Task: estimate the r2SCAN+rVV10 result for Cl<sub>6</sub>K<sub>2</sub>Ru in C2/m, monoclinic.
Answer: largest sphere-integrated spin magnetic moment 1.32 μ_B

Task: estimate the DFT-r2SCAN result for the (100) facet of CuSn<sub>4</sub> in P4/nbm, tetragonal (12.6 Å film) (remark: doubtful: the cells may differ in a second way, such as a distortion that only some of them made, so their differences needn't come from the stated change).
Answer: work function 4.20 eV

Task: estimate the r2SCAN+rVV10 result for Immm V3B4(110) on P42/mnm MgTa2O6(100).
Answer: closest atomic contact across the interface 1.52 Å and interface dipole potential -0.819 eV

Q: What does DFT-r2SCAN give for hexagonal ILiO<sub>3</sub>?
A: The computed E<sub>g</sub> is 4.26 eV.
As measured, it has a band gap of 4.0 eV (room-temperature experimental gap).

Task: estimate the r2SCAN with HSE06 band edges result for Mg on Dy's site in Dy2ZnS4 in Pnma (site 4a at 0 0 0).
Answer: zero-phonon energy for electron capture at a centre of charge 0 2.89 eV, relaxation energy E<sub>rel</sub> (electron capture, initial charge 0) 0.70 eV, average phonon energy for electron capture in charge state 0 21 meV, lower bound on the HR factor for electron capture at charge 0 33.1, classical electron capture barrier for charge state 0 1.73 eV and vertical emission energy for radiative electron capture by the 0 state 2.20 eV

Q: What does r2SCAN+rVV10 give for H<sub>2</sub>SeSi in Pnna, orthorhombic?
A: The energy above the convex hull is 7 meV atom⁻¹, the cohesive energy is 3.24 eV atom⁻¹ and the mass per unit volume is 2.51 g/cc.

Task: estimate the DFT-r2SCAN result for FeGa<sub>8</sub>Y<sub>2</sub> in P4/mmm, tetragonal.
Answer: average Bader volume of Y 15.0 Å^3, average Bader volume of Fe 13.7 Å^3 and average Bader volume of Ga 19.3 Å^3

Task: estimate the r2SCAN+rVV10 result for AuBiSe<sub>2</sub> in R-3m, rhombohedral.
Answer: electron density-of-states effective mass 0.40 m₀, N<sub>c</sub> at room temperature 6.3e+18 cm^-3, energy offset of the second conduction band from the first 1.20 eV, hole effective mass 0.74 m₀, m*<sub>DOS</sub>,h 4.3 m₀ and valence-band effective DOS at room temperature 2.2e+20 cm^-3

Task: estimate the r2SCAN+rVV10 with HSE06 band edges result for tetragonal Sr<sub>4</sub>As<sub>2</sub>O(101)/rhombohedral zinc hexafluorostannate (01-12).
Answer: band offset VBM(Sr<sub>4</sub>As<sub>2</sub>O) − VBM(ZnSnF<sub>6</sub>) 5.82 eV and band offset CBM(Sr<sub>4</sub>As<sub>2</sub>O) − CBM(ZnSnF<sub>6</sub>) 1.24 eV

Q: What does DFT-r2SCAN give for AlPd<sub>5</sub>Se in P4/mmm, tetragonal?
A: The free-carrier plasma frequency is 3.25 eV, the √⟨v_F²⟩ is 3.36 ×10⁵ m/s, the resistivity–mean free path product (ρλ) is 17.9 ×10⁻¹⁶ Ω m², the ħω_p,min is 3.22 eV, the maximum plasma frequency is 3.31 eV and the product of resistivity and electron mean free path along the most favourable axis is 17.6 ×10⁻¹⁶ Ω m².

Q: What does r2SCAN+rVV10 give for Ba<sub>3</sub>P<sub>2</sub>S<sub>8</sub> in P-3m1, trigonal?
A: The valence-band hole effective mass within the ab plane is 0.53 m₀ and the m*<sub>h</sub>,∥c is 48 m₀.

Task: estimate the DFT-r2SCAN result for NbP in I4<sub>1</sub>md, tetragonal.
Answer: average on-site harmonic force constant for niobium 272 N/m and average on-site harmonic force constant for phosphorus 211 N/m